DFT results

Within r2SCAN, RaAuO2 (C2/m) is found to have a formation energy of -1.53 eV per atom. Ca₃Pd₄Al₇ (No. 12) was studied in r2SCAN, where its mean Bader basin volume (Ca) equals 13.3 Å³, its mean Bader basin volume (Pd) equals 31.4 Å³ and its mean Bader basin volume (Al) equals 13.6 Å³. Experiment gives MgS (Fm-3m) a volume of 17.61 Å³/atom (diffraction). NiAs-type MgS (No. 194) was studied in HSE06, where its volume equals 17.6 Å³ per atom. Within PET-OMat-S (machine-learned potential), CoPtAuAgSn₄ (No. 8) is found to have a lowest optical phonon at the zone centre (negative if imaginary) of 47.16 cm⁻¹. AlBNSb (No. 25) was studied in PBEsol, where its bulk modulus equals 101 GPa. Within r2SCAN, a (0 1 0)-oriented HfZrW₂C₄ surface (No. 12) (film thickness 4.7 Å) is found to have a surface energy of 3.13 J/m². Dy₂NiMnO₆ (No. 14) was studied in r2SCAN+U, where its vibrational free energy (50 K) equals 65 meV/atom, its vibrational free energy (100 K) equals 64 meV/atom, its vibrational free energy (200 K) equals 55 meV/atom, its vibrational free energy (298 K) equals 39 meV/atom, its vibrational free energy (600 K) equals -46 meV/atom and its vibrational free energy (1000 K) equals -215 meV/atom. Mn₃Fe₂Co (No. 6) was studied in PBEsol, where its theoretical band gap equals 0.00 eV. A V_Te center in Ba₂TeSe₂ (No. 139) (under the most favorable growth conditions for the defect) was studied in r2SCAN+rVV10 with HSE06 band edges, where its formation energy with Fermi level in mid gap equals 0.84 eV. CmHO (F-43m) was studied in r2SCAN, where its electron effective mass equals 1.20 electron masses. Within r2SCAN, Sr6RhAu3 (P21/c) is found to have an electrons per atom (filled shells, Rh 4d) of 9.2, a band centre from the Fermi level (filled shells, Rh 4d) of -1.68 eV, an electrons per atom (filled shells, Au 5d) of 9.9 and a band centre from the Fermi level (filled shells, Au 5d) of -4.59 eV. Within HSE06, Sr₂AuScO₆ (No. 225) is found to have a theoretical least direct gap of 3.27 eV, a theoretical band gap with spin-orbit coupling of 3.20 eV and a theoretical least direct gap with spin-orbit coupling of 3.20 eV.